Computed values

At the r²SCAN level, BaSrTa₂O₇ (Immm) shows a mean CLTE (100 K) of 5.5 10⁻⁶/K, a mean CLTE (200 K) of 8.0 10⁻⁶/K, a mean CLTE (300 K) of 9.1 10⁻⁶/K, a mean CLTE (400 K) of 9.7 10⁻⁶/K, a mean CLTE (500 K) of 10.0 10⁻⁶/K and a mean CLTE (700 K) of 10.3 10⁻⁶/K.
At the r²SCAN with spin–orbit coupling level, IrPTe (Pbca) (remark: The undoped crystal's own electrons and holes change the coefficient by 10 μV/K or more up to 10¹⁸ per cm³ at 900 K, and the second set's often at heavier doping and lower temperature too. Those values hang on the gap, and on giving electrons and holes the same relaxation time. r2SCAN usually makes a gap too narrow. HSE06 gives these bands a gap of 1.54 eV) shows an intrinsic carrier concentration ni at T = 600 K of 3.6e+15 cm⁻³ and an intrinsic carrier concentration ni at T = 900 K of 2.4e+17 cm⁻³.
According to r²SCAN, CaAsS₃ (P2₁/c) has a rate of change of the band gap with pressure of -27.0 meV/GPa, a theoretical slope of Eg versus the natural logarithm of volume of 0.88 eV, a theoretical slope of the minimum direct gap vs. ln(V/V0) of 0.45 eV and a bulk modulus B of 32.8 GPa.
According to HSE, Cs₂PaU₃O₁₂ (R-3m) has a theoretical bandgap energy of 1.82 eV.
At the rVV10 level, As₃PS₆ (Pm) shows a min. optical phonon freq. at Γ (imag. as negative) of 49.22 1/cm.
According to r²SCAN, NbIn (I4/mmm) has a resistivity–mean free path product along the worst axis of 26.9 ×10⁻¹⁶ Ω m².
According to r²SCAN+rVV10, La₆As₂Te₃S (C2/m) has a theoretical SOC-corrected band gap of 0.00 eV.
At the r²SCAN level, Mn4Al11 (P-1) shows a V/N of 14.2 Å^3/atom. In experiments on it, the volume is 14.45 Å³/atom (diffraction).
According to r²SCAN, ScNi2Ge (Cmcm) has a real relative permittivity (n² − k²) at 633 nm of 2.4 and an optical dielectric constant (imaginary part, 633 nm) of 18.
According to r²SCAN, Au₈Zn₂Sb (C2/m) has a density of states at the Fermi level with spin-orbit coupling of 0.27 per eV per atom.
According to r²SCAN+U shifted to the HSE06 gap, LiZn2V3O8 (C2/c) has a theoretical excess of the optical onset over the energy gap of 0.19 eV, a direct absorption edge (α = 10 μm⁻¹) of 2.32 eV, an absorption coefficient at 589 nm from direct transitions of 0.00 per μm and a photovoltaic efficiency limit of a 0.5 μm film from direct optical transitions of 16.5 %.
According to r²SCAN+U+rVV10, RbPbCo₂Br₈ (R-3) has a centre of gravity of the occupied Co 3d states with respect to the Fermi energy of -3.43 eV, a Br 4p PDOS per atom integrated over occupied states of 5.5 and a centre of gravity of the occupied Br 4p states with respect to the Fermi energy of -1.73 eV.
At the r²SCAN+D4 level, Na₄InBr₅ (I4/m) shows a V/N of 28.4 Å^3/atom.
At the r²SCAN level, melilite-type Sm₂Be₂GeO₇ shows an rms displacement of O along c at 298 K of 0.071 Å and a u_rms,⊥c(O, 298 K) of 0.075 Å.
According to r²SCAN, a pair of O_Se and Se_O antisite defects in TeSeO₄ (Cc) (charge: 0) (remark: ends as another defect, in which an exchanged atom lies far from the site that it was given) has a ΔE for site exchange of a nearby atom pair of 3.69 eV.
At the r²SCAN level, Mg₅AlSn₄ (P4/mmm) shows an Al 3p partial density of states at the Fermi level per eV per Al atom of 0.43, a Sn 5s partial density of states at the Fermi level per eV per Sn atom of 0.077 and a Sn 5p partial density of states at the Fermi level per eV per Sn atom of 0.43.